Mg on In's site in Sr2InTaO6 in I4/m was studied in r2SCAN with HSE06 band edges (remark: further charges may be stable; The perfect crystal gains by a distortion that a defect or a carrier set off in another calculation, so it is probably unstable at 0 K, and these numbers are for the undistorted form), where its emission width at 300 K (electron capture at charge 0) equals 0.68 eV.
Within r2SCAN with HSE06 band edges, H in an interstitial position (Hᵢ) in O₆PdSr₃Zn in R3̄c, No. 167 is found to have a unpaired electrons (charge +1) of 0.00, a unpaired electrons (charge 0) of 1 and a unpaired electrons (charge -1) of 0.00.
V5NiRu6 in Immm was studied in r2SCAN, where its magnetisation equals 0.055 T and its spin polarisation at Fermi level equals 60 %.
Hole carriers in SSb₂Te₂ in R3̄m, No. 166 was studied in HSE06 + SOC, where its highest power factor over relaxation time (300 K) equals 18 ×10¹⁰ W/(m K² s), its highest power factor over relaxation time (600 K) equals 49 ×10¹⁰ W/(m K² s) and its highest power factor over relaxation time (900 K) equals 80 ×10¹⁰ W/(m K² s).
Within rigid-ion Morse (force field), ordered Mg₀.₅Zn₀.₅O in P3m1, No. 156 (m/n superlattice, m = 1, n = 1) is found to have a shear modulus (Hill average) of 34.35 GPa, a Young's modulus (Hill average) of 94.90 GPa, a Poisson's ratio (Hill average) of 0.382, a longitudinal speed of sound in a polycrystal of 6.484 km/s, a transverse speed of sound in a polycrystal of 2.838 km/s and an elastic Debye temperature of 418.5 K.
Within r2SCAN, La₆O₁₂Sb in R3̄, No. 148 (remark: without LO-TO splitting) is found to have a highest zone-center phonon frequency of 606 cm⁻¹.
Within HSE06, CaCdS₃Sr in C2/c, No. 15 (in the SrCaMgS₃ lattice) is found to have a calculated smallest direct gap of 3.499 eV.
Within MS2, Cu₄Y₃ in Immm, No. 71 is found to have a bulk modulus of 74 GPa.
Within r2SCAN, IrO₄Ta in I4₁md, No. 109 is found to have an energy above hull of 95 meV/atom, a cohesive energy of 6.47 eV/atom, a density of 10.66 g/cm³ and a formation energy with spin-orbit coupling of -2.071 eV/atom.
Within r2SCAN shifted to the HSE06 gap, HoBi2O4I in P4/mmm is found to have a refractive index at long wavelengths of 2.41, an electronic permittivity of 5.82, a refractive index at 589 nm of 2.55, a birefringence at long wavelengths of 0.081, a birefringence at 589 nm of 0.103 and an onset of direct absorption at 1 per μm of 2.73 eV.
Within r2SCAN, AsMgSb in Pna2₁, No. 33 (remark: doubtful) is found to have a mean electronic relative permittivity of 9.002 and a long-wavelength refractive index (mean over directions) of 3.000.
Within HSE06, a neutral Sr-site vacancy (V_Sr) (next to 4 Ba, 6 Ca and 2 Sr) in Ba₃Ca₈Sr₃ in P1̄, No. 2 (vs. pure elements, 28 atoms/cell) (remark: doubtful: it includes the strain energy of another functional's geometry) is found to have a formation energy of 0.77 eV.
Bi₃TiNbO₉ (bismuth titanium niobate) in I4mm, No. 107 was studied in r2SCAN, where its distance to the next valence band equals 0.53 eV.
Within PBEsol, Ag₅Pt₃ in Cmmm, No. 65 (+4.5% [100]/[010] shear strain) is found to have a density of states within about 0.2 eV of the Fermi level of 0.470 states/eV per atom, an energy relative to the unstrained cell of 6.261 meV/atom and a shear stress of 2.882 GPa.
Within r2SCAN, CsF₆PuSn in P1, No. 1 is found to have an energy above hull of 100 meV/atom, a cohesive energy of 4.66 eV/atom, a density of 5.58 g/cm³ and a formation energy with spin-orbit coupling of -3.253 eV/atom.
Cr substituting for Ru in CsCl-type RuSi in Pm-3m (1 in 16) was studied in LAK (remark: doubtful), where its density of states within about 0.4 eV of the Fermi level equals 0.236 states/eV per atom.
amorphous Se₀.₄₆Sb₀.₃₄As₀.₂ was studied in r2SCAN+rVV10 (remark: a learned potential made the glass), where its density equals 5.19 g/cm³.
ordered ZnTe₀.₂Se₀.₈ in I4̄, No. 82 was studied in r2SCANh, where its volume equals 23.8 Å³ per atom.
Within r2SCAN+rVV10, amorphous Hf₀.₇₂Si₀.₂₈Ox (remark: a learned potential made the glass) is found to have a density of 7.38 g/cm³.
AgBiPd₂ in Fm3̄m, No. 225 was studied in r2SCAN, where its root mean square Fermi speed equals 0.84 ×10⁶ m/s, its coupling weighted logarithmic mean phonon energy equals 5.2 meV, its coupling weighted root mean square phonon energy equals 7.6 meV, its lambda times mean square phonon energy equals 35 meV², its phonon energy below which half of lambda lies equals 5.6 meV and its highest phonon energy equals 18 meV.
Within r2SCAN+rVV10, Sc3Te4 in Cmmm is found to have a volume of 28.1 Å³ per atom.
O₈PaSr₆ in Fm3̄m, No. 225 was studied in r2SCAN, where its mean Bader basin volume (Sr) equals 17.7 Å³, its mean Bader basin volume (Pa) equals 17.0 Å³ and its mean Bader basin volume (O) equals 18.3 Å³.
spinel germanium nitride was studied in AM05, where its elastic constant C33 equals 378 GPa, its elastic constant C44 equals 226 GPa and its elastic constant C66 equals 226 GPa.
Within r2SCAN+U, Li₂NiO₄Pb in Imma, No. 74 is found to have a mean electron effective mass of 0.46 electron masses.
Within r2SCAN + SOC, hole carriers in BiO₇Y₃ in Cmcm, No. 63 is found to have a Seebeck coefficient at 600 K (doping 1e+18 per cm³) of 692 μV/K, a Seebeck coefficient at 600 K (doping 1e+19 per cm³) of 494 μV/K, a Seebeck coefficient at 600 K (doping 1e+20 per cm³) of 299 μV/K and a Seebeck coefficient at 600 K (doping 1e+21 per cm³) of 126 μV/K.
S vacancy in Sr2ZnS3 in Pnma (site 4c at 0.37 0.25 0.57) was studied in r2SCAN with HSE06 band edges (remark: further charges may be stable), where its emission width at 300 K (hole capture at charge +1) equals 0.59 eV.
La2NiSn6 in Amm2 was studied in r2SCAN, where its electrons per atom (filled shells, Sn 5s) equals 1.4, its band centre from the Fermi level (filled shells, Sn 5s) equals -7.30 eV, its electrons per atom (filled shells, Sn 5p) equals 2.6 and its band centre from the Fermi level (filled shells, Sn 5p) equals -2.60 eV.
Within r2SCAN, La2N2Se in C2/c is found to have a field gradient Vzz (La) of -10.2 ×10²¹ V/m², a field gradient's asymmetry (La) of 0.84, a quadrupole coupling size (La) of 50.6 MHz, a highest NQR line (La) of 10.0 MHz, a field gradient Vzz (N) of 5.11 ×10²¹ V/m² and a field gradient's asymmetry (N) of 0.22.
CaPd₈PtSr₂ in R3̄m, No. 166 was studied in r2SCAN, where its elastic constant (C11) equals 168 GPa, its elastic constant (C12) equals 86.4 GPa, its elastic constant (C13) equals 79.9 GPa, its elastic constant (C33) equals 185 GPa, its elastic constant (C44) equals 36.1 GPa and its elastic constant (C14) equals 6.0 GPa.
Hf₃NSc in Pmn2₁, No. 31 was studied in r2SCAN, where its states at the Fermi level equals 0.68 per eV per atom.
Within r2SCAN+rVV10, the (001) surface plane of Cd₆I₃InSb₄ in I4̄m2, No. 119 is found to have a surface energy of 0.31 J/m².
Within BEEF-vdW, delta-titanium hydride in Fm3̄m, No. 225 is found to have a volume of 7.2 Å³ per atom. In the lab, it shows a volume of 7.25 Å³/atom (diffraction).